Calculated properties

A neutral Sn vacancy in TbSnGe (Cmcm) (Sn-rich) was studied in r²SCAN, where its E_f (unrelaxed) equals 1.22 eV.
Within r2SCAN+U, Bi12FeO20 (I222, orthorhombic) (at 300 kelvin) is found to have a phononic part of the thermal conductivity of 0.87 W/(m K), a lattice thermal conductivity κl in the absence of isotopic disorder of 0.87 W/(m K), a κL at 100 nm grain size of 0.83 W/(m K), a phonon thermal diffusivity of 0.40 mm²/s, a volumetric heat capacity at constant volume of 2.18 MJ/(m³ K) and a Cv-weighted anharmonic phonon linewidth as % of frequency of 7.5.
Within r2SCAN with HSE06 band edges, the Ca_i defect in calcium nitride fluoride (Ca2NF) (Fd-3m, cubic) (at the chemical potential limit most favorable to the defect) (remark: further charges may be stable) is found to have a ΔEf(q = +2) with the Fermi energy at the VBM of 1.88 eV.
Experiment gives PdTe2 (P-3m1) a band gap of 0 eV (a metal, no gap). PdTe2 (Pnnm) was studied in r²SCAN, where its calculated electronic band gap equals 0.00 eV.
Within r2SCAN with HSE06 band edges, the Ho_Ca defect in petedunnite (CaZnSi2O6) (C2/c, monoclinic) (remark: further charges may be stable; 4f levels left out) is found to have a (+1/−1) CTL above the VBM of 5.62 eV and a (+1/−1) CTL below the CBM of 0.55 eV.
Within r2SCAN+U shifted to the HSE06 gap, NaGaUCl6 (P-31c, trigonal) is found to have a refractive index n (λ → ∞) of 1.78, an ε∞ of 3.17, a refractive index at a wavelength of 589 nm of 1.83, a Δn (long-wavelength limit) of 0.011, a birefringence value (Δn) at λ = 589 nm of 0.012 and an Abbe number (νd) of 21.
Within r²SCAN, ZnAl5 (Cm, monoclinic) is found to have a mean Bader charge on zinc atoms of -0.49 e and a mean Bader charge on aluminum atoms of 0.10 e.
Within r²SCAN, the neutral Va_Nb defect in hexagonal perovskite Ba5Nb4O15 (2c position, (x, y, z) = (0, 0, 0.32), niobium-rich environment) is found to have an energy of formation of 12.06 eV.
Within r2SCAN+U+rVV10, C4H16Mo4N2O14 (P-1) is found to have a 2p-projected electron count per N site in the occupied bands of 3.6, a normalized first moment of the occupied N 2p projected density of states about the VBM of -6.21 eV, a 1s-projected electron count per H site in the occupied bands of 0.6, a normalized first moment of the occupied H 1s projected density of states about the VBM of -5.03 eV, a 4d-projected electron count per Mo site in the occupied bands of 3.3 and a normalized first moment of the occupied Mo 4d projected density of states about the VBM of -3.69 eV.
Within LDA, the (100) surface of Ni3CuAl2 (Cmmm) (5.2 Å film) is found to have a DOS within ~0.2 eV of EF of 0.723 states/eV per atom.
Mn2Co3Si (P-3m1, trigonal) was studied in r²SCAN, where its bulk modulus K equals 227 GPa.
Within r2SCAN shifted to the HSE06 gap, Sr2CePaO6 (P21/c, monoclinic) is found to have a refractive index n (λ → ∞) of 1.86, an ε∞ of 3.48, a refractive index at a wavelength of 589 nm of 1.89, a Δn (long-wavelength limit) of 0.012, a birefringence value (Δn) at λ = 589 nm of 0.007 and an Abbe number (νd) of 31.
yellow-phase caesium tin iodide was studied in GGA-PBE, where its E_form equals -0.97 eV/atom.
La2PdPt4Si3 (P-4m2, tetragonal) was studied in r²SCAN, where its plasma frequency ωp equals 4.20 eV, its √⟨v_F²⟩ equals 4.68 ×10⁵ m/s, its ρλ equals 14.3 ×10⁻¹⁶ Ω m², its smallest intraband plasma frequency equals 2.55 eV, its maximum plasma energy ħω_p equals 4.82 eV and its ρ0λ along the best axis equals 11.0 ×10⁻¹⁶ Ω m².
W3MoO12 (I4mm) (+2% biaxial strain in the (110) plane) was studied in GGA-PBEsol, where its strain-induced change in total energy equals 7.302 meV atom⁻¹ and its avg. in-plane stress (+ = tension) equals 4.293 GPa.
Sc3HfZn8 (P3m1, trigonal) was studied in r²SCAN, where its bulk modulus K equals 98 GPa.
Rb2PaOCl5 (I4mm, tetragonal) was studied in r2SCAN+rVV10 shifted to the HSE06 gap, where its index of refraction at 589 nm for light polarized perpendicular to the c-axis equals 1.71 and its n (E ∥ c, λ = 589 nm) equals 1.73.
non-crystalline In0.47Ga0.37Zn0.16O1.42 was studied in r2SCAN+rVV10 (remark: a learned potential made the glass), where its density equals 6.103 g cm⁻³, its Young modulus equals 100.920 GPa, its mean cation coordination number equals 4.992, its average bond length equals 2.047 angstrom and its formation energy E_f equals -1.823 eV/atom.
Within LDA, K3H3Br2ClI3 (P1) is found to have a CBM effective mass of 0.35 m_e.
Within r2SCAN+rVV10 shifted to the HSE06 gap, Ba2SrAs4 (Fdd2, orthorhombic) is found to have a calculated absorption onset energy minus bandgap of 0.25 eV, a direct optical absorption onset E_onset at 10 μm⁻¹ of 1.79 eV, an absorption coefficient at 589 nm from direct transitions of 16 per μm and a theoretical maximum power conversion efficiency of a 0.5 μm thick solar cell from direct absorption of 26.7 %.
Within r²SCAN, a chemically disordered alloy of TaxSc1−xB2 (x = 0.5) (P6/mmm, hexagonal) is found to have an E_form of -0.94 eV/atom.
Sr5Ag2O8 (I4/mmm, tetragonal) was studied in r²SCAN, where its frequency of the strongest IR mode equals 527 1/cm, its intensity of the strongest IR band equals 2904 km/mol, its total infrared absorption intensity equals 7475 km/mol and its highest infrared-active longitudinal optical mode frequency equals 600 1/cm.
As measured, ZrAg (P4/nmm) has a = 3.47 Å (TiCu type (B11)). B11 ZrAg (P4/nmm, tetragonal) was studied in SCAN, where its lattice constant a equals 3.481 angstrom and its c lattice constant equals 6.547 angstrom.
HfZrBi (I4mm, tetragonal) was studied in r²SCAN, where its optical reflectivity R at 450 nm equals 58 %, its optical reflectivity R at 550 nm equals 54 %, its optical reflectivity R at 633 nm equals 53 % and its optical reflectivity R at 650 nm equals 53 %.